tetragonal Hf3Ge2(110)/trigonal ZrS2(0001) junction by r²SCAN+rVV10 (remark: this method failed a lab check: work of separation) => ideal work of separation (W_sep) 2.07 J m⁻²
Y9Mg5Pt4 [P4/mmm] by r²SCAN => mean atomic volume 25.4 A^3/atom
amorphous AlHfO (atomic ratio Al:Hf:O = 25:12.5:62.5), point defect I_O, site-to-site average by HSE (remark: this method failed its lab check; a learned potential made the glass; only 3 of 6 sites gave a value) => effective U for charge state 0 -0.02 eV
AgAuIn4 [No. 40] by r²SCAN+SOC (remark: doubtful) => density of states N(E) averaged over approximately EF ± 0.4 eV 0.325 states/eV per atom
zinc-blende GaP [F-43m], Cd on Ga's site next to Te on P's site by r²SCAN => pairing energy (Cd_Ga⁻¹ + Te_P⁺¹ ⇌ (Cd_Ga-Te_P)⁰, energy released on pairing) 0.48 eV
SrTe4Y2 [No. 10] by HSE => electronic part of the relative permittivity (εel) 6.51, refractive index 2.55, refractive index anisotropy (Δn) 0.296, normal-incidence reflectivity from ε∞ 0.191, electronic part of the polarisability (αel) 39.3 Å³ per formula unit
GeSi3 [P-4m2] by r²SCAN => wavenumber of the highest-lying longitudinal polar phonon 495 cm^-1
BaCaNi2Si2 [No. 99] by r²SCAN+rVV10 (remark: metallic, and in good metals electrons carry most of the heat) => electronic contribution to the thermal conductivity (WF law, PBEsol, 300 K) 22 W/(m K), K/μ 1.37, longitudinal acoustic velocity 3.78 km s⁻¹, transverse elastic wave velocity vt 2.30 km s⁻¹, Debye sound velocity vD 2.54 km s⁻¹, θD 267 K, κL,min 0.58 W/(m K)
HfPTa2 [No. 63] by r²SCAN => Hf-5d N(EF) per eV per Hf atom 0.40, Ta-5d N(EF) per eV per Ta atom 0.51, P-3p N(EF) per eV per P atom 0.036
La2MgMnO6(11-20) surface [No. 148], 5.5 Å thick layer by HSE => total magnetic moment per atom 0.30 Bohr magnetons per atom
AlGa2InO6 [No. 15] by r²SCAN => average vibrational frequency of the indium atoms 183 cm^-1, average vibrational frequency of the gallium atoms 253 cm^-1, average vibrational frequency of the aluminum atoms 386 cm^-1, average vibrational frequency of the oxygen atoms 487 cm^-1
ordered AlAs0.5Sb0.5 [No. 31] by LDA => effective mass of electrons 0.21 mₑ
CaF6Mo [No. 12] by r²SCAN+U => enthalpy of formation -3.31 eV/atom
InRhTi2 [No. 123] by r²SCAN => bulk modulus 131 GPa
Ga3Pt4SiY2 [No. 115] by r²SCAN => avg. Bader vol. (Y) 15.4 Å³, avg. Bader vol. (Pt) 23.9 Å³, avg. Bader vol. (Ga) 13.4 Å³, avg. Bader vol. (Si) 13.0 Å³
GaPr3Se2 [No. 12] by r²SCAN => shear modulus 36 GPa, Young's modulus 91 GPa
Hf2Se3S3 [Pm], electrons by HSE06+SOC => max. power factor/τ (T = 300 K) 26 ×10¹⁰ W/(m K² s), max. power factor/τ (T = 600 K) 59 ×10¹⁰ W/(m K² s), max. power factor/τ (T = 900 K) 87 ×10¹⁰ W/(m K² s)
Ca8N4Pt [No. 216] by r²SCAN => largest longitudinal piezoelectric stress constant 0.39 C m⁻², maximum longitudinal piezoelectric strain constant 11.2 pC/N, largest shear component of the piezoelectric strain tensor 19.4 pC/N, hydrostatic piezoelectric strain coefficient (magnitude) 0.0 pC/N, effective g33 along the optimum direction 63.4 mV m/N, largest squared electromechanical coupling coefficient for thickness vibration 1.2 %
zinc metagermanate ilmenite by a hybrid's calculation of manganese's light (HSE06 ΔSCF on r²SCAN+U's structure, scaled to measurement) => emission energy Eem of Mn²⁺ 1.9 eV
InPdPtZr [No. 216] by HSE03 (remark: without LO-TO splitting) => maximum zone-center phonon frequency (no LO-TO splitting) 168 cm^-1
AgGaTe3Zn(100) surface [No. 21] by r²SCAN+rVV10 => E_surf 0.46 J m⁻²
rhombohedral MoB2(10-14)/tetragonal BaTe3(100) junction by r²SCAN+rVV10 => minimum distance across the interface d_min 2.29 Å, interfacial dipole shift -0.423 eV
P2S3SiY6 [No. 12] by r²SCAN => electric field gradient (EFG) Vzz at phosphorus nuclei 0.66 ×10²¹ V/m², P quadrupolar asymmetry parameter ηQ 0.28
Cu9Zr [No. 12] by r²SCAN => Zr-4d N(EF) per eV per Zr atom 1.25, Cu-3d N(EF) per eV per Cu atom 0.12
BiIrP(110) surface [No. 14], 8.6 Å thick layer by LDA (remark: doubtful: it includes the strain energy of another functional's geometry) => E_surf 1.62 J m⁻²
CoGeV [No. 194], -2.4% biaxial strain parallel to (0001) by PBEsol+DMFT => largest paramagnetic-state d-shell local moment at long times 0.487 μB, maximum instantaneous local moment of a d shell 1.925 μB, quasi-particle mass in units of the bare band mass 1.495
CaCuNi4 [No. 216] by r²SCAN => Im ε_inter at ħω = 3 eV 9.6, Im ε_inter at ħω = 5 eV 5.3
AlB2Hf2Rh5 [No. 127] by r²SCAN => unscreened plasma frequency 4.00 eV, r.m.s. Fermi speed 4.47 ×10⁵ m/s, λ × ρ0 15.4 ×10⁻¹⁶ Ω m², minimum unscreened plasma frequency 1.92 eV, maximum plasma energy ħω_p 6.38 eV, ρ0λ along the best axis 6.56 ×10⁻¹⁶ Ω m²
Ca2Ge3O8 [No. 12], point defect Ge_i by r²SCAN with HSE06 band edges (remark: further charges may be stable) => number of unpaired electrons in the +4 charge state 0.00, number of unpaired electrons in the +2 charge state 0.00, number of unpaired electrons in the +1 charge state 1, number of unpaired electrons in the -2 charge state 0.00
GeP [P-3m1] by r²SCAN+rVV10 => shortest Ge–P distance 2.34 Å
ordered Mg0.5Cd0.5Se [No. 156], point defect Se_Cd by r²SCAN+rVV10 with HSE06 band edges (remark: further charges may be stable) => no-phonon line energy for electron trapping by the defect in charge state +1 1.65 eV, E_rel (e⁻ capture at q = +1) 0.60 eV, average phonon energy for electron capture in charge state +1 22 meV, Huang–Rhys factor S (lower bound, electron capture, q = +1) 27.5, classical barrier for electron capture by multiphonon emission at a center of charge +1 0.46 eV, emission maximum assuming radiative electron capture by a center of charge +1 1.05 eV
AgCu4 [No. 12] by EAM (force field) => mean atomic volume 13.0 A^3/atom